Computed values

Compound & Symmetry & experimental value & Method & Bulk elastic modulus [GPa] \\
\hline
intermetallic LaTa$_2$Al$_4$ & No. 139 & - & r²SCAN & 117 \\
HfVSe$_4$ (hafnium vanadium selenide) & No. 12 & - & r2SCAN+rVV10 & 36 \\
intermetallic V$_3$WRu$_2$ & No. 123 & - & PET-OMAD-S (machine-learned potential) & 247 \\
LiC6 & P6/mmm & - & r²SCAN & 161 \\
Pd$_7$InAs$_2$ (palladium indium arsenide) & No. 139 & - & r²SCAN & 154 \\
Mg$_2$Co$_3$Si (magnesium cobalt silicide) & No. 194 & - & r²SCAN & 128 \\
Rh3Co13 & Cmm2 & - & SevenNet-0 (machine-learned potential) & 212 \\
Sc$_4$GeN$_2$S & No. 187 & - & r²SCAN & 138 \\
intermetallic FePd & No. 129 & - & r²SCAN & 172 \\
Mn3AsN & P-4m2 & - & r²SCAN & 93 \\
La$_2$Cr$_3$O$_{12}$ (lanthanum chromium oxide) & No. 70 & - & r²SCAN & 62 \\
pyrite-type PtAs$_2$ & - & bulk modulus = 224 GPa (cubic pyrite, powder, synchrotron X-ray diffraction in diamond anvil cell) & r2SCAN, Reuss's bound at 300 K & 148 \\